First-principles data

formula  symmetry  system  functional  computed band gap [eV]  measured
rhombohedral KInSe₂ (potassium indium selenide)  R3̄m, No. 166  -  HSE06  1.96  KInSe2 (C2/c): band gap = 2.71 eV (film, UV/visible spectroscopy)
2H-SnS2  P-3m1  -  GW (G0W0 from PBE)  2.11  band gap = 2.2 eV (CdI2 type, berndtite)
orthorhombic Li₂GeI₄  Pnma, No. 62  -  HSE06  2.48  -
Cu2MoSe4  I-42m  -  HSE06  1.66  -
rhombohedral BaSrO₂ (barium strontium oxide)  R3̄m, No. 166  -  HSE06  4.00  -
orthorhombic intermetallic Li₂RhCu  Pmmm, No. 47  -  r2SCAN  0.00  -
zinc-blende GaP  F-43m  -0.8% biaxial strain in the (001) plane  GW (G0W0 from PBE)  2.09  GaP (F-43m): band gap = 2.24 eV (p-type)
triclinic (PF₃)(P₂O₂F₄)  P1, No. 1  -  r²SCAN+D4  5.84  -
rhombohedral Li₄BaTe₃ (lithium barium telluride)  R3̄m, No. 166  -  HSE06  2.76  -
tetragonal Cs₄KGdS₄ (cesium potassium gadolinium sulfide)  I4̄, No. 82  -  PBE  2.16  -
periclase (magnesium oxide)  -  at 3 gigapascals  GW (G0W0 from PBE)  7.44  MgO (Fm-3m) at ambient pressure: band gap = 7.8 eV (direct)
SiSn  P63mc  +2.25% biaxial strain in the (0001) plane  PBE0  1.11  -
LaVOS2  Pnma  -  r2SCAN  0.28  -
B2O2NH  Cc  -  HSE06  7.81  -
monoclinic GeSi₃O₈  C2, No. 5  -1.6% uniaxial strain parallel to [100]  HSE06@PBE  6.56  -
rhombohedral GaAl₃O₆ (gallium aluminum oxide)  R3, No. 146  -  RPBE  4.95  GaAl3O6 (alloy, R-3c): band gap = 7.88 eV (film, XPS energy-loss onset)
rutile tin dioxide  P4₂/mnm, No. 136  (001) biaxial strain, ε_∥ = -3%, ε_⊥ = 0  PBE0  4.18  SnO2 (P42/mnm): band gap = 3.6 eV (n-type)
cubic Rb₂AgSbCl₆  Fm3̄m, No. 225  -  r2SCAN  1.60  -
monoclinic RaBaN₂H₂  P2₁/m, No. 11  -  r2SCAN  1.39  -
K2SeBr6  P4/mnc  -  r²SCAN+rVV10  2.00  -
cubic lithium antimonide  -  applied [001]–[110] shear of +3.6%  LDA (VWN)  0.64  unstrained Li3Sb (β, Fm-3m): band gap = 1.25 eV
rhombohedral GeIrSe₃  R3̄, No. 148  -  HSE06  1.24  -
α-MgH2  P42/mnm  +2.25% shear strain between [001] and [100]  HSE06@PBE  4.79  -
tetragonal Zr₂Mo₂CN  I4̄m2, No. 119  -  PBE  0.00  -